gray selenium
functional: PBE
remark: doubtful: the k-mesh, or the interpolation on it, may be too coarse
lattice constant a: 4.594 Å
lattice constant c: 5.032 Å
experiment: a = 4.366, c = 4.954 Å (gray hexagonal)

defect chalcopyrite HgIn2Te4 (I-4, tetragonal)
functional: PBEsol
lattice constant a: 6.236 Å
lattice constant c: 12.40 Å
density: 6.476 g/cm³
mean distance to the nearest neighbour: 2.812 Å
experiment: a = 6.21 Å (tetragonal, chalcopyrite type), density = 6.3 g/cm³ (defect chalcopyrite, structure assignment marked uncertain)

β-molybdenum diboride (R-3m, rhombohedral)
functional: PBEsol
lattice constant a: 3.000 Å
lattice constant c: 20.80 Å
density: 7.226 g/cm³
mean distance to the nearest neighbour: 1.928 Å
shortest distance from Mo to its first shell of neighbours: 2.210 Å
longest distance from Mo to its first shell of neighbours: 2.356 Å
experiment: a = 3.015, c = 20.971 Å, density = 7.12 g/cm³ (rhomb)

hawleyite (cadmium sulphide), at 1 GPa
functional: PBEsol
lattice constant a: 5.787 Å
density: 4.950 g/cm³
mean distance to the nearest neighbour: 2.506 Å
shortest distance from S to its first shell of neighbours: 2.506 Å
longest distance from S to its first shell of neighbours: 2.506 Å
change in volume: -1.518 %
experiment: CdS (cubic, F-43m) at ambient pressure: a = 5.832 Å (300 K), density = 4.82 g/cm³

trigonal ordered MoSe1.5Te0.5 (P3m1, trigonal)
functional: PBE+D3(BJ)
lattice constant a: 3.331 Å
lattice constant c: 12.96 Å

tetragonal HfSiC2 (P-4m2, tetragonal), +1.5% equibiaxial strain in (001)
functional: r2SCAN
lattice constant a: 3.349 Å
lattice constant c: 4.729 Å
density: 7.220 g/cm³
mean distance to the nearest neighbour: 2.009 Å
shortest distance from Si to its first shell of neighbours: 1.964 Å
longest distance from Si to its first shell of neighbours: 1.964 Å

rutile SnO2 (P42/mnm), +1% uniaxial strain along [001]
functional: PBEsol
lattice constant a: 4.756 Å
lattice constant c: 3.249 Å
density: 6.812 g/cm³
mean distance to the nearest neighbour: 2.062 Å
shortest distance from O to its first shell of neighbours: 2.062 Å
longest distance from O to its first shell of neighbours: 2.081 Å
experiment: unstrained SnO2 (rutile, P42/mnm): a = 4.738, c = 3.188 Å (299 K, X-ray diffraction); unstrained SnO2 (tetragonal, P42/mnm): density = 6.85 g/cm³ (298 K)

ordered InSe0.5S0.5, sheet, 2L, parallel, top-layer Se over bottom-layer S
functional: PBE+D3(BJ)
lattice constant a: 3.933 Å
mean distance to the nearest neighbour: 2.593 Å
height between the outermost atoms: 14.22 Å
spacing of the two layers' centres: 8.939 Å

rhombohedral RhCo3Si4 (R3, rhombohedral), Ag replacing Rh, biaxial ε∥ = +1.6% in (0001) ({111} in cubic indices), 1/4 substitution
functional: PBE
lattice constant a: 6.471 Å
lattice constant c: 7.838 Å
mean distance from the doped site to its 13 nearest neighbours: 2.659 Å
change in volume per atom: 0.912 %

marcasite-type RuAs2 (Pnnm), at 2 GPa
functional: PBEsol
lattice constant a: 5.420 Å
lattice constant b: 6.156 Å
lattice constant c: 2.954 Å
density: 8.454 g/cm³
mean distance to the nearest neighbour: 2.428 Å
shortest distance from As to its first shell of neighbours: 2.428 Å
experiment: RuAs2 (Pnnm): a = 5.428, b = 6.183, c = 2.969 Å (diffraction, on the paper's own axes); RuAs2 (loellingite, Pnnm) at ambient pressure: density = 8.364 g/cm³ (298 K)

trigonal WVS3Se (P3m1, trigonal), Bi replacing vanadium, substituted fraction x = 1/4
functional: PBE+D3(BJ)
lattice constant a: 3.231 Å
lattice constant c: 12.31 Å
mean distance from the doped site to its 6 nearest neighbours: 2.726 Å
change in volume per atom: 5.214 %

cubic CaPbF6 (calcium hexafluoroplumbate) (Fm-3m, cubic)
functional: r2SCAN
lattice constant a: 8.639 Å
density: 3.721 g/cm³
mean distance to the nearest neighbour: 2.094 Å
experiment: a = 8.476 Å (diffraction)

cubic cesium silver bismuth chloride
functional: PBEsol
lattice constant a: 10.67 Å
density: 4.344 g/cm³
mean distance to the nearest neighbour: 2.873 Å
experiment: a = 10.793 Å (293 K, diffraction)

rocksalt tantalum monocarbide
functional: PBEsol
lattice constant a: 4.443 Å
density: 14.61 g/cm³
mean distance to the nearest neighbour: 2.222 Å
mean distance from Ta to its 6 nearest neighbours: 2.222 Å
experiment: a = 4.451 Å (B1), density = 14.5 g/cm³ (NaCl type, X-ray density)

half-Heusler MgPdSb (F-43m, cubic)
functional: PBEsol
lattice constant a: 6.266 Å
density: 6.816 g/cm³
mean distance to the nearest neighbour: 2.713 Å
mean distance from Pd to its 8 nearest neighbours: 2.713 Å
experiment: a = 6.283 Å (filled zincblende type)

alpha-lithium iodate
functional: PBEsol
lattice constant a: 5.407 Å
lattice constant c: 5.064 Å
density: 4.710 g/cm³
mean distance to the nearest neighbour: 1.882 Å
experiment: a = 5.481 Å, density = 4.5 g/cm³ (point group 6)

SnPtS2Se2 (P3m1)
functional: rev-vdW-DF2
lattice constant a: 3.722 Å
lattice constant c: 11.05 Å

monoclinic ordered NbAs0.25P0.75 (C2, monoclinic), +1.6% equibiaxial strain in (001)
functional: r2SCAN
lattice constant a: 4.839 Å
lattice constant b: 11.70 Å
lattice constant c: 4.731 Å
density: 6.688 g/cm³
mean distance to the nearest neighbour: 2.550 Å
shortest distance from Nb to its first shell of neighbours: 2.536 Å

Tl2O, sheet, two layers, parallel, Tl over O
functional: r2SCAN
lattice constant a: 3.529 Å
mean distance to the nearest neighbour: 2.541 Å

monoclinic ordered W0.5Mo0.5SSe (Pm, monoclinic), under uniaxial strain of +1.5% in the [100] direction
functional: PBE+D3(BJ)
lattice constant a: 5.660 Å
lattice constant b: 3.210 Å
lattice constant c: 6.437 Å
density: 7.446 g/cm³
mean distance to the nearest neighbour: 2.448 Å
shortest distance from W to its first shell of neighbours: 2.409 Å

trigonal NbWSSe3 (P3m1, trigonal)
functional: PBE+D3(BJ)
lattice constant a: 3.321 Å
lattice constant c: 12.46 Å

rhombohedral ZnGeN2 (zinc germanium nitride) (R-3m, rhombohedral), -1.2% equibiaxial strain in (0001)
functional: PBEsol
lattice constant a: 2.921 Å
lattice constant c: 15.15 Å
density: 7.386 g/cm³
mean distance to the nearest neighbour: 2.064 Å
shortest distance from Zn to its first shell of neighbours: 2.203 Å
longest distance from Zn to its first shell of neighbours: 2.203 Å

2H-SnS2 (P-3m1), -1% biaxial strain in the (0001) plane
functional: PBE+D3(BJ)
lattice constant a: 3.631 Å
lattice constant c: 5.844 Å
density: 4.549 g/cm³
mean distance to the nearest neighbour: 2.573 Å
shortest distance from S to its first shell of neighbours: 2.573 Å
longest distance from S to its first shell of neighbours: 2.573 Å
experiment: unstrained SnS2 (CdI2 type, P-3m1): a = 3.646, c = 5.88 Å; unstrained SnS2 (hexagonal, P-3m1): density = 4.5 g/cm³

tetragonal TiMoN (I41md, tetragonal)
functional: PBEsol
lattice constant a: 4.187 Å
lattice constant c: 8.088 Å
density: 7.393 g/cm³
mean distance to the nearest neighbour: 2.036 Å